Calculated properties

Calculations on cubic NiW3 (space group Pm-3m) with SCAN yield a volume of 14.2 Å³/atom. Calculations on rhombohedral CdAuNb6 (space group R-3m) (non-spin-polarized) with r2SCAN yield a volume of 18.0 Å³/atom. Calculations on tetragonal CuYK2Sb2 (space group P-4m2) with r2SCAN yield a volume of 32.0 Å³/atom. With PBEsol, we obtain for TaWTi2 (space group Fm-3m) a volume of 16.1 Å³/atom. With r2SCAN, we obtain for orthorhombic MgLi2SiS4 (space group Pmn2_1) a volume of 20.1 Å³/atom. Experiment gives PbSe (Fm-3m) a volume of 28.71 Å³/atom (diffraction). Calculations on rock-salt PbSe with PBEsol yield a volume of 28.4 Å³/atom. Calculations on cubic InLa3SrSe3 (space group Pm-3m) with r2SCAN+rVV10 yield a volume of 30.6 Å³/atom. Calculations on orthorhombic Li6KI7 (space group Cmc2_1) with r2SCAN+rVV10 yield a volume of 34.7 Å³/atom. When unstrained YAs (Fm-3m) is measured, the volume is 24.21 Å³/atom (diffraction). Calculations on rock-salt YAs ((001) in-plane biaxial strain of -3%) with PBEsol yield a volume of 22.5 Å³/atom. In the lab, Ag2O (Pn-3m) shows a volume of 17.98 Å³/atom (diffraction). With r2SCAN, we obtain for cubic Ag2O (space group Pn-3m) a volume of 17.9 Å³/atom. Calculations on monoclinic LaPS (space group P2_1/m) with r2SCAN+rVV10 yield a volume of 23.1 Å³/atom. Calculations on orthorhombic InOsLa6Ge (space group Immm) with r2SCAN yield a volume of 31.6 Å³/atom. With PBEsol, we obtain for trigonal VTa2CN2 (space group P3m1) a volume of 10.1 Å³/atom. Calculations on rhombohedral MoCoSr2O6 (space group R-3) with r2SCAN+rVV10 yield a volume of 12.1 Å³/atom. When unstrained CdF2 (Fm-3m) is measured, the volume is 13.03 Å³/atom (diffraction). Calculations on cubic CdF2 ((001) in-plane biaxial strain of -1.6%) with PET-OMat-S (machine-learned potential) yield a volume of 13.5 Å³/atom. With r2SCAN, we obtain for orthorhombic Cd2BaO3 (space group Pmmn) a volume of 16.1 Å³/atom. Calculations on rhombohedral BiCuF4 (space group R-3m) with PBE yield a volume of 14.8 Å³/atom. With r2SCAN, we obtain for ilmenite-type MnZnO3 a volume of 9.7 Å³/atom. Calculations on orthorhombic NbY2N3 (space group Immm) with r2SCAN yield a volume of 13.0 Å³/atom. As measured, CdSe (P63mc) has a volume of 28.05 Å³/atom (diffraction). With MACE-MPA-0 (machine-learned potential), we obtain for CdSe (space group Fm-3m) a volume of 23.7 Å³/atom. When C (Fd-3m) at ambient pressure is measured, the volume is 5.67 Å³/atom (293 K, diffraction). With PET-OMAD-S (machine-learned potential), we obtain for C (space group Fd-3m) (at 12 GPa) a volume of 5.5 Å³/atom. With r2SCAN, we obtain for orthorhombic UHgO4 (space group Cmmm) a volume of 15.5 Å³/atom. With r2SCAN+D4, we obtain for trigonal GeB2O3F2 (space group P31m) a volume of 9.7 Å³/atom. With r2SCAN, we obtain for monoclinic Cd5B3O9Br (space group Cm) a volume of 12.9 Å³/atom. Calculations on NbMo3N4 (space group P-6m2) with PBEsol yield a volume of 10.0 Å³/atom. As measured, BiSeI (Pnma) has a volume of 32.34 Å³/atom (293 K, diffraction). Calculations on orthorhombic BiSeI (space group Pnma) with r2SCAN+rVV10 yield a volume of 33.0 Å³/atom. With PBEsol, we obtain for ScInN2 (space group P-4m2) (+2% biaxial strain in the (001) plane) a volume of 14.9 Å³/atom. In experiments on Ge (Fd-3m) at ambient pressure, the volume is 22.63 Å³/atom (298 K, diffraction). With PET-OMAD-S (machine-learned potential), we obtain for diamond-cubic Ge (pressurized to 1.5 GPa) a volume of 22.3 Å³/atom. With rSCAN, we obtain for trigonal ZnHgTe2 (space group P3m1) a volume of 31.9 Å³/atom. Experimentally, SnKAs (P63mc) has a volume of 31.13 Å³/atom (diffraction). Calculations on rhombohedral SnKAs (space group R3m) with HSE06+D3 yield a volume of 29.8 Å³/atom. Calculations on cubic MgCs6Si8 (space group Pa-3) with r2SCAN yield a volume of 41.5 Å³/atom. With PET-MAD-S 1.6 (machine-learned potential), we obtain for rhombohedral AlBP2 (space group R3m) (uniaxial strain ε = -0.8% along [0001]) a volume of 15.9 Å³/atom.